First-principles data

Q: What does GGA-PBEsol give for orthorhombic CsPbBr3 [Pnma]?
A: The lattice constant a is 8.388 angstrom, the unit-cell edge length b is 11.628 angstrom and the unit cell dimension c is 7.991 angstrom.
Measurements on it find a = 8.244, b = 11.735, c = 8.198 Å (293 K, diffraction, on the paper's own axes).

Q: What does r²SCAN give for S substituting for Se (next to 1 Pb and 5 Sn) in PbSn3Se4 [Cmmm] (1 in 16) (remark: doubtful: the cells may differ in a second way, such as a distortion that only some of them made, so their differences needn't come from the stated change)?
A: The lattice constant a is 8.561 angstrom, the unit-cell edge length b is 12.18 angstrom, the unit cell dimension c is 4.278 angstrom, the average bond length at the dopant site (6 nearest neighbors) is 2.973 angstrom and the per-atom volume change ΔV/V0 is 0.146 %.

Q: What does PBE0 give for Ba3ZnSb2O9 [P6_3/mmc]?
A: The lattice constant a is 5.861 angstrom and the unit cell dimension c is 14.493 angstrom.
Measurements on it find a = 5.857 Å (6-layer polytype, 295 K, powder X-ray diffraction).

Task: estimate the r²SCAN result for CaRuO4 [I4_1/a] (remark: not the ground state).
Answer: lattice constant a 5.202 angstrom, unit cell dimension c 11.48 angstrom, density 4.386 g/cm3 and mean nearest-neighbour (NN) spacing 1.892 angstrom

Task: estimate the r²SCAN result for Ca3ScAu4 [P4/mmm] (remark: doubtful: the k-mesh, or the interpolation on it, may be too coarse).
Answer: lattice constant a 3.535 angstrom and unit cell dimension c 14.30 angstrom

Task: estimate the r²SCAN result for Y3AgPd2Si2Ge [Amm2] (+1% uniaxial strain along [100]).
Answer: lattice constant a 4.190 angstrom, unit-cell edge length b 11.87 angstrom, unit cell dimension c 7.017 angstrom, density 6.815 g/cm3, mean nearest-neighbour (NN) spacing 2.711 angstrom and shortest Ag–X distance (X in the first shell) 2.727 angstrom

Q: What does HSE06+D3 give for Mg2Ga2S2Se3 [P-3m1]?
A: The lattice constant a is 3.815 angstrom, the unit cell dimension c is 15.75 angstrom, the density is 4.091 g/cm3 and the mean nearest-neighbour (NN) spacing is 2.386 angstrom.

Task: estimate the r²SCAN result for InNbO4 [Pnc2] (+2.4% biaxial strain in the (001) plane).
Answer: lattice constant a 5.325 angstrom, unit-cell edge length b 4.947 angstrom, unit cell dimension c 5.669 angstrom, density 6.043 g/cm3, mean nearest-neighbour (NN) spacing 1.956 angstrom and shortest O–X distance (X in the first shell) 1.884 angstrom

Task: estimate the GGA-PBEsol result for MnFeZn4 [Immm].
Answer: lattice constant a 4.119 angstrom, unit-cell edge length b 5.242 angstrom, unit cell dimension c 7.175 angstrom, density 7.981 g/cm3, mean nearest-neighbour (NN) spacing 2.464 angstrom and shortest Zn–X distance (X in the first shell) 2.385 angstrom

Task: estimate the r²SCAN result for monoclinic Pt3Si.
Answer: lattice constant a 7.689 angstrom, unit-cell edge length b 7.857 angstrom and unit cell dimension c 5.387 angstrom
In the lab, Pt3Si (C2/m) shows a = 7.724, b = 7.767, c = 5.39 Å (on the paper's own axes).

Task: estimate the HSE result for rubidium iodate (RbIO3) [R3m].
Answer: lattice constant a 6.435 angstrom, unit cell dimension c 7.970 angstrom and density 4.538 g/cm3
When it is measured, a = 6.413 Å and the density is 4.56 g/cm³.

Q: What does r²SCAN give for InAlO3 [R3m] (at 12 GPa)?
A: The lattice constant a is 3.187 angstrom, the unit cell dimension c is 17.64 angstrom, the density is 6.094 g/cm3, the mean nearest-neighbour (NN) spacing is 1.902 angstrom, the shortest Al–X distance (X in the first shell) is 1.840 angstrom and the maximum distance from Al to its first-shell neighbors is 1.852 angstrom.

Task: estimate the r²SCAN result for lacunar spinel GaV4S8 [F-43m].
Answer: lattice constant a 9.703 angstrom
Experiment gives it a = 9.661 Å (diffraction).

Task: estimate the r²SCAN result for a substitutional In impurity at the Au site (In_{Au}) in Pt2Au2Cu3 [P-1] (1 in 8).
Answer: lattice constant a 2.802 angstrom, unit-cell edge length b 6.048 angstrom, unit cell dimension c 6.684 angstrom, average bond length at the dopant site (12 nearest neighbors) 2.773 angstrom and per-atom volume change ΔV/V0 0.552 %

Q: What does GGA-PBEsol give for SiC2N4 [Pn-3m]?
A: The lattice constant a is 6.669 angstrom.

Q: What does r²SCAN give for Zr4Ir4Si3Ge [Pm] (-3% uniaxial strain along [100])?
A: The lattice constant a is 6.382 angstrom, the unit-cell edge length b is 4.020 angstrom, the unit cell dimension c is 7.489 angstrom, the density is 11.15 g/cm3, the mean nearest-neighbour (NN) spacing is 2.557 angstrom and the shortest Ge–X distance (X in the first shell) is 2.512 angstrom.

Task: estimate the r²SCAN result for LaSc2In3 [P4/mmm].
Answer: lattice constant a 3.652 angstrom, unit cell dimension c 11.26 angstrom, density 6.340 g/cm3, mean nearest-neighbour (NN) spacing 3.142 angstrom and average distance between In and its 13 nearest neighbours 3.346 angstrom

Task: estimate the GGA-PBEsol result for TiNiCo2 [P4/mmm].
Answer: lattice constant a 3.549 angstrom, unit cell dimension c 3.539 angstrom, density 8.364 g/cm3, mean nearest-neighbour (NN) spacing 2.506 angstrom, shortest Co–X distance (X in the first shell) 2.506 angstrom and maximum distance from Co to its first-shell neighbors 2.509 angstrom

Task: estimate the MS2 result for spodumene (LiAlSi2O6).
Answer: lattice constant a 9.493 angstrom, unit-cell edge length b 8.364 angstrom, unit cell dimension c 5.213 angstrom and angle β between lattice vectors a and c 110.42 deg
Experimentally, LiAlSi2O6 (C2/c) has a = 5.22, b = 8.395, c = 9.099 Å (monoclinic pyroxene (alpha-spodumene), single crystal, 294 K, I2/a setting, single-crystal X-ray diffraction, on the paper's own axes).

Q: What does r²SCAN give for ZrTiFe2Ir2Ga2 [P-4m2] (P-4m2 order with 67% unlike pairs)?
A: The lattice constant a is 4.211 angstrom, the unit cell dimension c is 6.327 angstrom, the density is 11.46 g/cm3 and the mean nearest-neighbour (NN) spacing is 2.610 angstrom.

Task: estimate the r2SCAN0 result for Ta2AlC MAX phase.
Answer: lattice constant a 3.070 angstrom and unit cell dimension c 13.847 angstrom
When it is measured, a = 3.08 Å (powder, X-ray diffraction).

Task: estimate the r²SCAN result for Cs2AgCuBr6 [I4/mmm].
Answer: lattice constant a 7.501 angstrom, unit cell dimension c 11.39 angstrom, density 4.751 g/cm3, mean nearest-neighbour (NN) spacing 2.706 angstrom, shortest Cs–X distance (X in the first shell) 3.764 angstrom and maximum distance from Cs to its first-shell neighbors 3.900 angstrom

Task: estimate the GGA-PBEsol result for ThBi [R-3m].
Answer: lattice constant a 3.636 angstrom, unit cell dimension c 15.70 angstrom, density 12.23 g/cm3 and mean nearest-neighbour (NN) spacing 3.354 angstrom

Task: estimate the HSEsol result for Pd2Al [Pnma].
Answer: lattice constant a 5.387 angstrom, unit-cell edge length b 4.022 angstrom and unit cell dimension c 7.739 angstrom

Task: estimate the r²SCAN result for CoNi2 [I4/mmm] (+1% biaxial strain in the (001) plane).
Answer: lattice constant a 2.471 angstrom, unit cell dimension c 10.47 angstrom, density 9.162 g/cm3, mean nearest-neighbour (NN) spacing 2.464 angstrom, shortest Ni–X distance (X in the first shell) 2.464 angstrom and maximum distance from Ni to its first-shell neighbors 2.479 angstrom

Task: estimate the r²SCAN result for Pb substituting for Mo in MoFe4Pt [F-43m] (1 in 4) (remark: doubtful).
Answer: lattice constant a 6.822 angstrom, average bond length at the dopant site (16 nearest neighbors) 2.907 angstrom and per-atom volume change ΔV/V0 3.487 %

Task: estimate the r²SCAN result for NbPdSi [Pnma] (+2% biaxial strain in the (001) plane).
Answer: lattice constant a 6.594 angstrom, unit-cell edge length b 3.826 angstrom, unit cell dimension c 7.328 angstrom, density 8.170 g/cm3, mean nearest-neighbour (NN) spacing 2.501 angstrom and shortest Pd–X distance (X in the first shell) 2.412 angstrom
In experiments on NbPdSi (Pnma), a = 6.43, b = 3.767, c = 7.444 Å (Guinier powder X-ray diffraction, on the paper's own axes).

Q: What does vdW-DF-cx give for Na7Co2O6 [C2/c]?
A: The lattice constant a is 14.834 angstrom, the unit-cell edge length b is 5.753 angstrom, the unit cell dimension c is 10.508 angstrom and the angle β between lattice vectors a and c is 105.47 deg.

Task: estimate the r2SCAN-L result for chalcopyrite copper aluminum telluride.
Answer: lattice constant a 6.044 angstrom and unit cell dimension c 11.985 angstrom
Measurements on CuAlTe2 (I-42d) find a = 5.976, c = 11.8 Å (chalcopyrite, 298 K).

Task: estimate the HSE result for Na3Ag3Sb2 [R-3m] (-1% uniaxial strain along [0001]).
Answer: lattice constant a 5.787 angstrom, unit cell dimension c 21.80 angstrom, density 5.011 g/cm3, mean nearest-neighbour (NN) spacing 2.957 angstrom, shortest Sb–X distance (X in the first shell) 2.729 angstrom and maximum distance from Sb to its first-shell neighbors 2.729 angstrom

Task: estimate the r²SCAN result for MgGa6Al [P4/mmm] (at 5 GPa) (remark: doubtful: the k-mesh, or the interpolation on it, may be too coarse).
Answer: lattice constant a 3.943 angstrom, unit cell dimension c 8.383 angstrom, mean nearest-neighbour (NN) spacing 2.788 angstrom, shortest Mg–X distance (X in the first shell) 2.788 angstrom and maximum distance from Mg to its first-shell neighbors 2.894 angstrom

Task: estimate the r2SCAN+D3(BJ) result for C12H12S4 [P2_1/c].
Answer: lattice constant a 6.277 angstrom, unit-cell edge length b 14.01 angstrom, unit cell dimension c 12.79 angstrom, density 1.684 g/cm3, mean nearest-neighbour (NN) spacing 1.238 angstrom and interaxial angle β in the conventional cell 94.25 deg